Within DFT-PBEsol, the (001) surface of Pt5Ge2 [C2/c] (11.1 Å film) is found to have a work function φ of 4.94 eV.
Sc₆As₅Te [C2/m] was studied in DFT-r2SCAN, where its interband ε_2 averaged over 800–2500 nm equals 4.9.
Rb₂PaF₇ [C2/c] was studied in GW (G0W0 from r²SCAN), where its Z(VBM) equals 0.77 and its renormalisation factor Z at the conduction-band minimum equals 0.75.
The (010) surface of Li4Ca3Si2N6 [C2/m] was studied in DFT-r2SCAN, where its surface ionization potential (IP) equals 2.94 eV.
BaSi [P2₁2₁2₁] was studied in r²SCANh, where its formation energy equals -0.48 eV per atom. As measured, BaSi (Cmcm) has a formation enthalpy of -100.2 kJ/mol, or -0.5193 eV/atom (powder, Knudsen effusion vapour pressures).
CsMn₅Se₈ [C2/m] was studied in DFT-r2SCAN, where its minimum manganese–selenium bond distance d_min equals 2.52 Å and its minimum cesium–selenium bond distance d_min equals 3.65 Å.
Within DFT-PBEsol, TiAu₂ [P2/m] is found to have a net spin moment of 0.38 Bohr magnetons per atom.
ordered Ba₀.₅Sr₀.₅Mg₀.₅Zn₀.₅ [F-43m] was studied in DFT-r2SCAN, where its real part of the dielectric function at 633 nm equals -5.6 and its imaginary part of the dielectric function at 633 nm equals 12.
Within r²SCAN+rVV10, C18H14O [P-1] is found to have a formation energy of -0.03 eV per atom.
Within r²SCAN+rVV10, C6H4Au2Cl6N2S2 [C2/c] is found to have a principal EFG component V_zz at the N site of 2.14 ×10²¹ V/m², a N quadrupolar asymmetry parameter η_Q of 0.81, a magnitude of the N quadrupole coupling constant of 1.06 MHz, a max. NQR freq. (N) of 1.01 MHz, a principal EFG component V_zz at the S site of 15.6 ×10²¹ V/m² and a S quadrupolar asymmetry parameter η_Q of 0.21.
NbSi [Pnma] was studied in DFT-r2SCAN, where its formation energy equals -0.59 eV per atom.
PtBi₃ [Im-3] was studied in DFT-r2SCAN, where its modulus of rigidity (G) equals 24 GPa and its Young modulus equals 64 GPa.
a MoNi₄ contact on silicon(111) was studied in DFT-r2SCAN, where its γ_int equals -0.92 J m-2.
Within DFT-r2SCAN, K₇BaW₈O₂₄ [Pm-3m] is found to have a formation energy of -2.37 eV per atom.
KPO2F2 [Pnma] was studied in DFT-HSE06, where its calculated bandgap equals 7.38 eV.
Within DFT-r2SCAN, SrYAu₂Ga₄ [Amm2] is found to have a free-carrier plasma frequency of 3.60 eV, a Fermi velocity v_F (rms) of 6.58 ×10⁵ m/s, an interconnect figure of merit ρλ of 26.3 ×10⁻¹⁶ Ω m², a plasma frequency along the direction where it is lowest of 3.52 eV, a highest plasma frequency ω_p in any direction of 3.68 eV and a ρ × λ (best axis) of 23.3 ×10⁻¹⁶ Ω m².